Superconducting temperature: theory against experiment

LaPtGe (I41md)
- calculated, r2SCAN, by McMillan's formula: 6 K
- calculated, r2SCAN: 5.8 K
- calculated, PBEsol+SOC: 4.3 K
- measured: 3.53 K (tI12 (LaPtSi type))

Nb2CS MAX phase
- calculated, r2SCAN, by Allen and Dynes formula: 13 K
- calculated, r2SCAN, by McMillan's formula: 12 K
- calculated, r2SCAN: 11 K
- measured: 5 K (C content x = 0.8-1)

ZrOsP (P-62m)
- calculated, anisotropic Eliashberg theory in PBEsol: 17.4 K
- calculated, isotropic Eliashberg theory in PBEsol: 18.1 K
- measured: 7.44 K (Fe2P type)

CaPd2As2 (I4/mmm)
- calculated, r2SCAN, by Allen and Dynes formula: 1.4 K
- calculated, r2SCAN: 1.2 K
- calculated, isotropic Eliashberg theory in PBEsol: 1.1 K
- measured: 1.27 K (by heat capacity, on a single crystal)

AuCu3-type LaPb3
- calculated, r2SCAN, by McMillan's formula: 3.8 K
- calculated, PBEsol+SOC, by McMillan's formula: 3.5 K
- calculated, r2SCAN: 3.7 K
- measured: 4.07 K (L1_2)
- measured: 4.18 K
- measured: 4.05 K (Cu3Au type)

ZrTc2 (P63/mmc)
- calculated, r2SCAN, by McMillan's formula: 13 K
- calculated, r2SCAN: 13 K
- calculated, r2SCAN, by Allen and Dynes formula: 14 K
- measured: 7.6 K (C14)

LiBi (P4/mmm)
- calculated, anisotropic Eliashberg theory in PBEsol: 1.2 K
- calculated, isotropic Eliashberg theory in PBEsol: 1.1 K
- measured: 2.47 K (α, L1_0)
- measured: 2.48 K (from the heat capacity, on a single crystal)
- measured: 2.5 K (half of normal resistance lost)

Pd2HfIn (Fm-3m)
- calculated, r2SCAN: 3.2 K
- calculated, r2SCAN, by Allen and Dynes formula: 3.6 K
- calculated, r2SCAN, by McMillan's formula: 3.4 K
- measured: 2.3 K (Heusler, polycrystal, magnetic onset at 2.5 mT, magnetization)